Simulation summary

Compound; Symmetry; Case; Method; Remark; Result; measured
Cu2GeSe3; No. 9; electrons; HSE06 with spin–orbit coupling; -; "(PF/τ)_max (300 K) 5.5 ×10¹⁰ W/(m K² s); (PF/τ)_max (600 K) 17 ×10¹⁰ W/(m K² s); (PF/τ)_max (900 K) 28 ×10¹⁰ W/(m K² s)"; -
CaIn2F8; No. 14; -; optB86b-vdW; -; formation enthalpy -2.95 eV per atom; -
Ti3Sn5S12(0 0 1) surface; No. 6; S-terminated, with Sn and S beneath, from the bulk band edges; HSE06; -; surface electron affinity (EA) 4.39 eV; -
CdSb2; No. 98; +1.5% biaxial strain in the (110) plane; MACE-MPA-0 (machine-learned potential); -; lowest q = 0 optical phonon frequency ν_opt (minus sign if imaginary) 28.68 cm-1; -
Sc15TaW16N48; No. 1; -; r2SCAN; -; "mass density 8.02 g/cm^3; E_coh 6.40 eV per atom; DOS at E_F 0.20 per eV per atom"; -
KPdPS4; No. 136; -; r2SCAN and r2SCAN+rVV10; -; static dielectric constant κ 5.8; -
Ti2W2SSe7; No. 156; -; rev-vdW-DF2; -; mean atomic volume 20.8 Å^3/atom; -
LiLuS2; I41/amd; (101) surface, 9.5 Å film; PBEsol; -; surface electron affinity (EA) 3.43 eV; -
Zn0.6875Mg0.3125S0.4375Se0.5625/Hg0.125Zn0.875S0.3125Se0.6875 on GaAs(001); -; -; HSE06 with spin–orbit coupling; -; "CBO (second layer − the first layer) -0.431 eV; VBO (first layer − the second layer) -0.429 eV; calculated band gap of the first layer 2.893 eV; calculated band gap of the second layer 2.033 eV"; -
Ni3PdZn8; Pm-3m; -; MACE-MPA-0 (machine-learned potential); -; lowest q = 0 optical phonon frequency ν_opt (minus sign if imaginary) 58.32 cm-1; -
GdZnAsO; P4/nmm; -; r2SCAN; -; B_0 81 GPa; -
Fd-3m MgAl2O4(100) on C2/m Al2O3(100); -; -; r2SCAN+rVV10; -; shortest film–substrate distance 1.84 Å; -
amorphous Al93Si7 oxide; -; -; r2SCAN+rVV10; a learned potential made the glass; "harmonic specific heat at 500 K 1.01 J g⁻¹ K⁻¹; harmonic specific heat at 600 K 1.07 J g⁻¹ K⁻¹"; -
K5ThF9; No. 36; -; r2SCAN; -; "average Bader volume of K 19.1 Å³; average Bader volume of Th 16.5 Å³; average Bader volume of F 16.4 Å³"; -
Sr2Pd4Sn3Ge; P-4m2; -; r2SCAN; -; electronic density of states N(E_F) with SO coupling 0.49 per eV per atom; -
Ca2LaAg2Al7; R-3m; -; r2SCAN; -; "main component V_zz of the EFG tensor at Ca -0.41 ×10²¹ V/m²; asymmetry parameter of the electric field gradient at Ca 0.00; modulus of the calcium nuclear quadrupole coupling e²Qq/h 0.403 MHz; highest pure quadrupole resonance frequency of calcium 0.086 MHz; main component V_zz of the EFG tensor at La 7.58 ×10²¹ V/m²; asymmetry parameter of the electric field gradient at La 0.00"; -
Cd2Zn3Al; No. 166; on the lattice of Mg2Zn3Al; PBEsol; -; ρ_0 × λ (∥ c) 7.653 10⁻¹⁶ Ω m²; -
Cu3NiTi8S16; R3m; -; r2SCAN; -; "ρλ figure of merit along the worst transport axis 39.1 ×10⁻¹⁶ Ω m²; current spin polarization 37 %"; -
amorphous Ga53Zn33W14 oxide; -; -; r2SCAN+rVV10; a learned potential made the glass; "harmonic specific heat at 100 K 0.199 J g⁻¹ K⁻¹; harmonic specific heat at 150 K 0.286 J g⁻¹ K⁻¹; harmonic specific heat at 200 K 0.352 J g⁻¹ K⁻¹; harmonic specific heat at 250 K 0.402 J g⁻¹ K⁻¹; harmonic specific heat at 300 K 0.439 J g⁻¹ K⁻¹; harmonic specific heat at 400 K 0.488 J g⁻¹ K⁻¹"; -
FeB-type ThSi(2 1 0) surface; -; -; r2SCAN; -; E_surf 1.20 J/m^2; -
KNa3Pa4O12; No. 204; -; r2SCAN; -; mean atomic volume 15.0 Å^3/atom; -
BaCrF6; Fm-3m; spins up-up-down; r2SCAN; -; mean atomic volume 21.5 Å^3/atom; BaCrF6 (R-3m): volume = 13.83 Å³/atom (diffraction)
BeCdGe2P4; No. 82; electrons; HSE06 with spin–orbit coupling; -; peak relaxation-time-normalized power factor at 300 K with S at least 100 μV K⁻¹ in absolute value 8.3 ×10¹⁰ W/(m K² s); -
PtSiGe; No. 31; -; LDA; -; DOS near E_F (about ±0.2 eV) 0.363 states/eV per atom; -
Mg5AgIn4(1 1 0) surface; No. 123; 4.6 Å film; r2SCAN; -; DOS near E_F (about ±0.2 eV) 0.418 states/eV per atom; -
SrZn2GaSi; No. 107; -; r2SCAN; -; electronic DOS at the Fermi energy 0.23 per eV per atom; -
GdCrPoO6; No. 163; -; r2SCAN; -; "electron effective mass m_n* (density of states) 5.3 m₀; effective density of states in the conduction band at 300 K 3.1e+20 cm^-3; energy of the next same-spin conduction band above the lowest conduction band 0.00 eV; hole effective mass 3.1 m₀; valence band DOS mass 5.3 m₀; effective valence band density of states (300 K) 3.1e+20 cm^-3"; -
PtRhIn4; No. 123; 1 + 1 superlattice; PBEsol; -; formation enthalpy -0.39 eV per atom; -
ZrIr2Pd; No. 123; -; r2SCAN; -; electronic density of states N(E_F) with SO coupling 0.59 per eV per atom; -
rock-salt CaS; -; electrons; r2SCAN with spin–orbit coupling; -; "(PF/τ)_max (300 K) 11 ×10¹⁰ W/(m K² s); (PF/τ)_max (600 K) 30 ×10¹⁰ W/(m K² s); (PF/τ)_max (900 K) 54 ×10¹⁰ W/(m K² s)"; -
CaPd2Al3; No. 191; -; r2SCAN; -; "unscreened Drude plasma frequency ħω_p 5.62 eV; unscreened plasma energy (minimum over polarisation directions) 5.43 eV; lowest bulk plasmon energy 14.69 eV; −ε_1/ε_2 at 633 nm 0.80; solar absorptance α_s (opaque) 32 %; daylight transmittance of a 10 nm film 43 %"; -
LiCuS; No. 216; -; r2SCAN+D4; -; B_0 75 GPa; -